DFT results

[optB86b-vdW] KLiCdO2 (No. 156): mean atomic volume = 14.7 Å3/atom
[r2SCAN] Sc2TiO5 (No. 36): mean atomic volume = 12.5 Å3/atom
[HSE06] ordered In0.5Ga0.5P (No. 26): mean atomic volume = 22.9 Å3/atom
[PBEsol] CsRhS2 (No. 160): mean atomic volume = 21.7 Å3/atom
[r2SCAN] Ge5SSe2Te2 (No. 166), at 1 GPa: mean atomic volume = 23.0 Å3/atom
[MACE-MPA-0 (machine-learned potential)] Zn2V3MnO8 (No. 166), +0.75% biaxial strain in the (0001) plane: mean atomic volume = 11.3 Å3/atom
[PET-OMat-S (machine-learned potential)] Ni2AuSn4 (No. 166), at 2.5 GPa: mean atomic volume = 19.8 Å3/atom
[r2SCAN+D3(BJ)] AgGaP2Se6 (No. 163), +1% biaxial strain in the (0001) plane: mean atomic volume = 23.8 Å3/atom [lab value: unstrained AgGaP2Se6 (P-31c): volume = 23.44 Å³/atom (diffraction)]
[r2SCAN] Pb4PtIr3O14 (C2/m): mean atomic volume = 12.6 Å3/atom
[SevenNet-l3i5 (machine-learned potential)] ScTiAu2 (No. 51): mean atomic volume = 18.6 Å3/atom
[PET-OMat-S (machine-learned potential)] MgZnSn2Sb4 (No. 82), at 4.5 GPa: mean atomic volume = 31.1 Å3/atom
[PBEsol] SrRuPb2O6 (No. 14): mean atomic volume = 14.4 Å3/atom
[r2SCAN+rVV10] InSn2Bi (No. 123): mean atomic volume = 27.9 Å3/atom
[r2SCAN] LuTi3Nb2Mn12 (No. 8): mean atomic volume = 15.0 Å3/atom
[r2SCAN] Rh3Al4 (No. 166): mean atomic volume = 14.6 Å3/atom
[r2SCAN+rVV10] C14H32B2CoO18 (No. 2): mean atomic volume = 8.5 Å3/atom
[r2SCAN] Tm5Rh4Ge10 (No. 127): mean atomic volume = 18.5 Å3/atom
[r2SCAN+rVV10] CaCrSb (No. 129): mean atomic volume = 24.5 Å3/atom
[r2SCAN+U+rVV10] Rb2HgMnCl6 (No. 225): mean atomic volume = 27.1 Å3/atom
[r2SCAN] UAl4 (No. 74): mean atomic volume = 19.0 Å3/atom
[HSE06] ordered Ba0.5Ca0.5As (No. 187), -1% uniaxial strain along [1-100]: mean atomic volume = 31.4 Å3/atom
[HSE12] TaRh2 (No. 65): mean atomic volume = 14.7 Å3/atom
[r2SCAN] LaYGa2 (No. 225): mean atomic volume = 24.8 Å3/atom
[HSE06] SrLaAg2Si2 (No. 164): mean atomic volume = 24.5 Å3/atom